Calculated properties

crystal  space group  case  method  remark  result  experiment
Sr3PbSe4  #139  -  r2SCAN+rVV10  -  crystallographic density D_x 5.42 g/cm^3; E_compound − E_competing phases 3 meV per atom; cohesive energy per atom 4.43 eV per atom  -
Li3BaReN3  R-3  -  r2SCAN  -  N-site V_zz -2.30 ×10²¹ V/m²; N quadrupolar asymmetry parameter η_Q 0.37; abs(C_Q) for N 1.14 MHz; highest nuclear quadrupole resonance frequency of nitrogen 0.961 MHz  -
LaPdIn4  Cmcm  -  r2SCAN  -  (ρλ)_max (worst transport axis) 29.3 ×10⁻¹⁶ Ω m²  -
InGe6Se8  R-3  -  r2SCAN+rVV10  -  sliding barrier ΔE_slide 8.66 meV/Å^2; energy barrier for interlayer sliding at the more resistant gap if two exist 8.66 meV/Å^2  -
Cs5Se2I  I4/mcm  -  r2SCAN+rVV10  -  mean Bader atomic volume of cesium 41.4 Å^3; mean Bader atomic volume of selenium 47.8 Å^3; mean Bader atomic volume of iodine 60.8 Å^3  -
K4Cu3Br10  #139  -  r2SCAN+U+rVV10  -  (ρλ)_max (worst transport axis) 771 ×10⁻¹⁶ Ω m²; current spin polarization -3 %  -
Si2S3  #148  bands: hse06, direction: fastest, kelvin: 300, field: 20, length: 50  ensemble Monte Carlo (on r2SCAN's valleys corrected by HSE06)  -  μ_e along the field (Monte Carlo) 41 cm2/V·s  -
Ca2Pd2Ag3  #12  -  r2SCAN  -  interband part of Im ε(ω) at a photon energy of 3 eV 7.1; interband part of Im ε(ω) at a photon energy of 5 eV 4.5  -
cubic scandium fluoride  -  Li interstitial defect  r2SCAN with HSE06 band edges  further charges may be stable  number of unpaired spins in charge state +1 0.00; number of unpaired spins in charge state 0 1  -
NaCl-type yttrium monoselenide  -  -  PBEsol  -  atomic volume 23 A^3/atom  volume 23.19 Å³/atom (diffraction)
Mg(NO3)2 (magnesium nitrate)  #205  -  r2SCAN + SOC  -  spin-orbit-induced spin splitting in the valence band 0.00 meV; VB spin-splitting coefficient α 0.00 eV Å; conduction-band spin splitting 0.00 meV; spin-splitting coefficient α for conduction electrons 0.00 eV Å  -
Cd3In2Cl8  #12  -  HSE06  -  calculated smallest valence-to-conduction band separation at the same k-point 3.80 eV; bandgap calculated with spin–orbit coupling (SOC) 3.69 eV  -
ZnInAsSe(11-20) slab  #160  4.2 Å thick  PBEsol  -  CBM depth below vacuum 3.5 eV  -
SrTa2N4  #63  -  r2SCAN + SOC  The undoped crystal's own electrons and holes change the coefficient by 10 μV/K or more up to 10¹⁸ per cm³ at 600 K and up to 10¹⁹ at 900 K, and the second set's often at heavier doping and lower temperature too. Those values, of which some even have their sign reversed, hang on the gap, and on giving electrons and holes the same relaxation time. r2SCAN usually makes a gap too narrow. HSE06 gives these bands a gap of 1.15 eV  intrinsic Seebeck coefficient at 300 K -345 μV/K; intrinsic Seebeck coefficient at 600 K -238 μV/K; intrinsic Seebeck coefficient at 900 K -194 μV/K  -
Y8AgGe5  #82  -  r2SCAN  -  atomic volume 25 A^3/atom  -
CuFeSe2 (copper iron selenide)  #111  -  rev-vdW-DF2  -  site-resolved spin magnetic moment of Fe 2.66 μB  -